DFT results

## perovskite potassium copper fluoride in I4/mcm, #140
r2SCAN+rVV10 results
density: 4.08 g/cm³
energy above competing phases: -36 meV/atom
cohesive energy: 3.97 eV/atom

## O3-NaTiO2
PBEsol results
density: 4.114 g/cm³
mean distance to the nearest neighbour: 2.127 Å
lattice constant a: 2.956 Å
lattice constant c: 16.46 Å
mean distance from the Ti site to its 6 nearest neighbours: 2.058 Å
experimental value: a = 3.037, c = 16.26 Å (powder XRD)

## monoclinic Ga2S3 in Cc
r2SCAN results
density: 3.56 g/cm³
energy above competing phases: -32 meV/atom
cohesive energy: 3.72 eV/atom
experimental value: density = 3.7 g/cm³, cohesive energy = 3.92 eV per atom (heats of formation)

## Cs2LiIrH6 (cesium lithium iridium hydride) in Fm-3m, #225
r2SCAN results
density: 4.96 g/cm³
energy above competing phases: 191 meV/atom
cohesive energy: 2.74 eV/atom

## LiFeN (lithium iron nitride) in Pnma, #62
r2SCAN+rVV10 results
density: 3.84 g/cm³
cohesive energy: 4.20 eV/atom

## Ba-Sr-Zn-Sn compound BaSr2Zn3Sn3 in P-6m2, #187
r2SCAN results
density: 5.39 g/cm³
energy above competing phases: 29 meV/atom
cohesive energy: 2.80 eV/atom
states at Fermi level: 0.39 per eV per atom

## Sr2NiIr3 in P63/mmc
r2SCAN results
density: 12.02 g/cm³
cohesive energy: 5.15 eV/atom
states at Fermi level: 0.65 per eV per atom

## Mg-Tl-Pb compound Mg13TlPb5 in P3m1, #156
r2SCAN results
density: 5.22 g/cm³
energy above competing phases: 57 meV/atom
cohesive energy: 2.11 eV/atom
states at Fermi level: 0.20 per eV per atom

## Bi2ClF in C2/m
optB86b-vdW results
density: 7.59 g/cm³
energy above competing phases: 72 meV/atom

## potassium hexachlorotantalate(IV) in P21/c, #14
r2SCAN+rVV10 results
density: 3.29 g/cm³
energy above competing phases: 1 meV/atom
cohesive energy: 3.96 eV/atom
experimental value: K2TaCl6 (phase not stated): density = 3.017 g/cm³

## La2O(IO3)(IO4) in Pca21, #29
r2SCAN+D4 results
density: 5.90 g/cm³
energy above competing phases: 39 meV/atom

## La-Th compound La3Th in Pm-3n, #223
r2SCAN+rVV10 results
density: 7.89 g/cm³
cohesive energy: 4.60 eV/atom
states at Fermi level: 1.847 per eV per atom

## MnCrO3 (manganese chromium oxide) in P-1, #2
r2SCAN+U results
density: 5.14 g/cm³

## antimony selenobromide in Pnma, #62
vdW-DF-cx results
density: 5.53 g/cm³
energy above competing phases: -41 meV/atom
experimental value: density = 5.57 g/cm³ (298 K, X-ray)

## Na2ScO2F in P-3m1, #164
r2SCAN results
density: 3.35 g/cm³
energy above competing phases: 2 meV/atom
cohesive energy: 5.18 eV/atom

## BaFe2S3 (barium iron sulfide) in Cmcm, #63
r2SCAN results
density: 4.23 g/cm³
cohesive energy: 4.61 eV/atom

## calcium hexafluorosilicate in R-3, #148, non-spin-polarized
r2SCAN results
density: 2.80 g/cm³
cohesive energy: 5.27 eV/atom
experimental value: CaSiF6 (phase not stated): density = 2.662 g/cm³ (290.7 K)

## tin antimonide in R3m, #160
r2SCAN+rVV10 results
density: 6.96 g/cm³
energy above competing phases: 34 meV/atom
cohesive energy: 3.11 eV/atom
states at Fermi level: 0.46 per eV per atom
experimental value: SnSb (phase not stated): density = 6.94 g/cm³

## NaSbN2 in I41/amd, #141
r2SCAN results
density: 5.92 g/cm³
cohesive energy: 3.08 eV/atom

## Au-Be-Zn compound Au2BeZn2 in P-6m2, #187
PBE results
density: 11.32 g/cm³
energy above competing phases: 70 meV/atom
cohesive energy: 2.53 eV/atom
states at Fermi level: 0.33 per eV per atom

## γ-Ca2SiO4 in Pnma
r2SCAN results
density: 2.98 g/cm³
energy above competing phases: -34 meV/atom
cohesive energy: 6.21 eV/atom
experimental value: density = 2.96 g/cm³ (γ, powder, X-ray diffraction)

## LiPtAs (lithium platinum arsenide) in P63/mmc, #194
r2SCAN results
density: 10.13 g/cm³
cohesive energy: 3.97 eV/atom
states at Fermi level: 0.34 per eV per atom

## Ta-Al compound TaAl2 in P6/mmm, #191
PBEsol results
density: 8.148 g/cm³
mean distance to the nearest neighbour: 2.643 Å
lattice constant a: 4.471 Å
lattice constant c: 2.765 Å
mean distance from the Al site to its 3 nearest neighbours: 2.581 Å

## Lu2Y2Ge3 in I213
r2SCAN results
density: 7.47 g/cm³
cohesive energy: 5.03 eV/atom